First-principles data

CuAl [R-3m] | PBEsol | lowest zone-centre optic mode frequency (negative when imaginary): 104.3 cm⁻¹ | direction-averaged CLTE at 300 K: 17.74 ppm/K | mean Gruneisen parameter ⟨γ⟩ (300 K): 2.137 | Cp (300 K): 47.84 J/(mol K) | S(298.15 K): 60.28 J/(mol K); vs measured: CuAl (C2/m): linear thermal expansion coefficient 11.9 10⁻⁶/K, heat capacity 48.2 J/(mol K) (298 K)
defect chalcopyrite cadmium thiogallate (CdGa2S4) [I-4, No. 82], at a pressure of 6 GPa | PET-OMAD-S (machine-learned potential) | lowest zone-centre optic mode frequency (negative when imaginary): 81.37 cm⁻¹ | direction-averaged CLTE at 300 K: 6.071 ppm/K | mean Gruneisen parameter ⟨γ⟩ (300 K): 0.648 | Cp (300 K): 155.19 J/(mol K) | S(298.15 K): 204.54 J/(mol K); vs measured: CdGa2S4 (I-4) at ambient pressure: heat capacity 162 J/(mol K) (300 K), standard entropy 226.1 J/(mol K) (298 K, heat capacity integration)
TiSiSe [P4/nmm, No. 129] | PET-OMAD-S (machine-learned potential) | lowest zone-centre optic mode frequency (negative when imaginary): 131.5 cm⁻¹ | direction-averaged CLTE at 300 K: 10.22 ppm/K | CTE perpendicular to c at 300 K: 11.75 ppm/K | linear thermal expansivity along c at 300 K: 7.169 ppm/K | mean Gruneisen parameter ⟨γ⟩ (300 K): 1.487 | Cp (300 K): 67.53 J/(mol K)
magnesium silver antimonide (MgAgSb) [F-43m, No. 216] | PBEsol | lowest zone-centre optic mode frequency (negative when imaginary): 137.6 cm⁻¹ | direction-averaged CLTE at 300 K: 16.18 ppm/K | mean Gruneisen parameter ⟨γ⟩ (300 K): 1.844 | Cp (300 K): 74.28 J/(mol K) | S(298.15 K): 118.92 J/(mol K); vs measured: linear thermal expansion coefficient 21 10⁻⁶/K (300 to 693 K, high-temperature powder X-ray diffraction)
ordered In0.25Al0.75As [P-43m, No. 215] | PET-OMAD-S (machine-learned potential) | lowest zone-centre optic mode frequency (negative when imaginary): 56.74 cm⁻¹ | direction-averaged CLTE at 300 K: 4.256 ppm/K | mean Gruneisen parameter ⟨γ⟩ (300 K): 0.521 | Cp (300 K): 45.34 J/(mol K) | S(298.15 K): 62.32 J/(mol K)
cubic Laves phase Pt2La | PBEsol | lowest zone-centre optic mode frequency (negative when imaginary): 59.02 cm⁻¹ | direction-averaged CLTE at 300 K: 10.29 ppm/K | mean Gruneisen parameter ⟨γ⟩ (300 K): 2.418 | Cp (300 K): 75.54 J/(mol K) | S(298.15 K): 131.97 J/(mol K)
purple gold (AuAl2) | PET-OMAD-S (machine-learned potential) | lowest zone-centre optic mode frequency (negative when imaginary): 221.3 cm⁻¹ | direction-averaged CLTE at 300 K: 11.58 ppm/K | mean Gruneisen parameter ⟨γ⟩ (300 K): 1.678 | Cp (300 K): 69.78 J/(mol K) | S(298.15 K): 91.17 J/(mol K)
L12 Pd3Sc | PBEsol | lowest zone-centre optic mode frequency (negative when imaginary): 140.1 cm⁻¹ | direction-averaged CLTE at 300 K: 11.14 ppm/K | mean Gruneisen parameter ⟨γ⟩ (300 K): 2.155 | Cp (300 K): 98.80 J/(mol K) | S(298.15 K): 138.72 J/(mol K)